First-principles data

HSE06 run on Ca2ZrTiSi2O10 (P-1, triclinic), V_Si (remark: further charges may be stable) finished: transition level ε(2-/4-) measured from the VBM = 2.47 eV, transition level ε(2-/4-) measured down from the CBM = 2.54 eV
r2SCAN run on CeZn5 (P6/mmm) finished: volume per atom = 17 Å3/atom [lab value: volume = 18.06 Å³/atom (diffraction)]
HSE06 run on AgPS (Pnma, orthorhombic), H_i finished: transition level ε(+/-) measured from the VBM = 0.57 eV, transition level ε(+/-) measured down from the CBM = 0.32 eV
r2SCAN+U run on MnHfSnO6 (P42nm, tetragonal), temperature: 300 K finished: size of cubic forces relative to harmonic forces in per cent for classical thermal motion = 14, percentage of the inverse lifetime of heat-carrying phonons due to four-phonon collisions = 3, percentage contribution of tunneling to thermal conductivity = 3
r2SCAN+rVV10 run on Cu2HfRuS5 (P1), no spin finished: ΔH_f = -0.8 eV/atom
r2SCAN + SOC run on VAuGa (P21/m) finished: magnetic anisotropy constant K = 0.48 MJ/m³, E_MCA = 0.14 meV per magnetic atom
PBEsol+DMFT run on YMn4Al8 (I4/mmm, tetragonal), Fe_Mn, 12.5% Fe doping finished: maximum PM-phase persistent d-shell moment = 2.150 μ_B, largest instantaneous d-shell magnetic moment = 2.722 μ_B
r2SCAN run on ScRu2SiC (Cmcm, orthorhombic) finished: reflectivity (450 nm) = 46 %, reflectivity (550 nm) = 50 %, reflectivity (633 nm) = 53 %, reflectivity (650 nm) = 52 %